Al4 As2 P1 Sb1 in R3m by PET-OMat-S (machine-learned potential) -> volume 24.4 Å³/atom
calcium magnesium silicide in Pnma by vdW-DF3-opt2 -> volume 22.4 Å³/atom; vs measured: volume 22.93 Å³/atom (296 K, diffraction)
Au3 Ga1 Mg4 in P4/mmm by DFT-r2SCAN -> volume 17.7 Å³/atom
Mg1 Ni2 Zr1 in Amm2 by DFT-r2SCAN -> volume 15.8 Å³/atom
Rh1 Ru1 S4 in P21/c by DFT-r2SCAN -> volume 15.2 Å³/atom
Ag2SiO3 in P21/c by DFT-r2SCAN -> volume 13.6 Å³/atom; vs measured: Ag2SiO3 (P212121): volume 13.35 Å³/atom (diffraction)
Al1 O6 Sc3 in R3 by DFT-HSE06 -> volume 10.8 Å³/atom
RbCH4 in Pnma by r2SCAN+rVV10 -> volume 23.6 Å³/atom
Br6 I1 Np1 in C2/m by r2SCAN+rVV10 -> volume 39.2 Å³/atom
H2 Hf1 Se1 in R3m, (0001) biaxial strain, ε = -2.25% by MACE-MPA-0 (machine-learned potential) -> volume 11.4 Å³/atom
Al1 As1 P2 Sb2 in P-3m1 by DFT-HSE06 -> volume 20.5 Å³/atom
As2 C1 In3 Zr6 in Cm by DFT-HSE06 -> volume 21.1 Å³/atom
Co2 Pd1 Sn4 in R-3m by r2SCAN+rVV10 -> volume 18.6 Å³/atom
Ag3 Pt7 in Amm2 by DFT-r2SCAN -> volume 15.8 Å³/atom
Ge1 Mg5 Pt4 in P4/mmm by DFT-r2SCAN -> volume 16.0 Å³/atom
Cd5BeSe4Te2 in P3m1 by DFT-r2SCAN -> volume 29.0 Å³/atom